{"formula": "MgZnO2", "sg": "#26", "xc": "PET-OMat-S+D3(BJ) (machine-learned potential)", "mean atomic volume [Å³/atom]": 12}
{"formula": "LaFe2Si2", "sg": "I4/mmm", "xc": "optB86b-vdW", "mean atomic volume [Å³/atom]": 16}
{"formula": "Li2AgZnF8", "sg": "#65", "xc": "r2SCAN", "mean atomic volume [Å³/atom]": 11}
{"formula": "HfSi5N8", "sg": "#82", "xc": "SCAN+rVV10", "mean atomic volume [Å³/atom]": 10}
{"formula": "W2RhPt2", "sg": "#12", "xc": "r2SCAN", "mean atomic volume [Å³/atom]": 15}
{"formula": "C12H13NO6", "sg": "#2", "xc": "r2SCAN+rVV10", "mean atomic volume [Å³/atom]": 9}
{"formula": "HgBeTe2", "sg": "#122", "xc": "r2SCAN+rVV10", "mean atomic volume [Å³/atom]": 28}
{"formula": "NbFe6Al6", "sg": "#71", "xc": "r2SCAN", "mean atomic volume [Å³/atom]": 13}
{"formula": "Pb2Sn2SeTe3", "sg": "R3m", "case": "+0.5% biaxial strain in the (0001) plane", "xc": "rev-vdW-DF2", "mean atomic volume [Å³/atom]": 32}
{"formula": "Mg3Nb15Sn2", "sg": "#115", "xc": "r2SCAN", "mean atomic volume [Å³/atom]": 18}
{"formula": "Y3C5", "sg": "#123", "xc": "r2SCAN", "mean atomic volume [Å³/atom]": 15}
{"formula": "MgZn2S3", "sg": "#156", "xc": "PBEsol", "mean atomic volume [Å³/atom]": 20}
{"formula": "C6H9NO4S", "sg": "P21/c", "case": "at 2 GPa", "xc": "HSE06+D3", "mean atomic volume [Å³/atom]": 9, "measured": "C6H9NO4S (P21/c) at ambient pressure: volume 9.61 Å³/atom (163 K, diffraction)"}
{"formula": "FePd5Al2", "sg": "#55", "xc": "r2SCAN", "mean atomic volume [Å³/atom]": 14}
{"formula": "cubic antimony(III) oxide", "xc": "r2SCAN", "mean atomic volume [Å³/atom]": 18, "measured": "volume 17.10 Å³/atom (diffraction)"}
{"formula": "Hf4FeN2", "sg": "Cmcm", "xc": "r2SCAN", "mean atomic volume [Å³/atom]": 14}
{"formula": "RhPt2Zn", "sg": "#65", "case": "under biaxial strain of -1.5% in the (001) plane", "xc": "PET-OMat-S (machine-learned potential)", "mean atomic volume [Å³/atom]": 14}
{"formula": "FrPdF5", "sg": "#74", "xc": "r2SCAN", "mean atomic volume [Å³/atom]": 20}
{"formula": "Pb2Cd3STe4", "sg": "#160", "xc": "rMS-RPBEl", "mean atomic volume [Å³/atom]": 38}
{"formula": "HfFeIrAl", "sg": "#216", "xc": "HISS", "mean atomic volume [Å³/atom]": 14}
{"formula": "Zr5Si2Te", "sg": "#140", "xc": "r2SCAN", "mean atomic volume [Å³/atom]": 20}
{"formula": "Cd2Si2PAs3", "sg": "C2", "xc": "HISS+SOC", "mean atomic volume [Å³/atom]": 23}
{"formula": "Co2TiAl", "sg": "#123", "xc": "PBEsol", "mean atomic volume [Å³/atom]": 12}
{"formula": "HfZr5C6", "sg": "#12", "case": "under biaxial strain of +0.75% in the (100) plane", "xc": "PBEsol", "mean atomic volume [Å³/atom]": 13}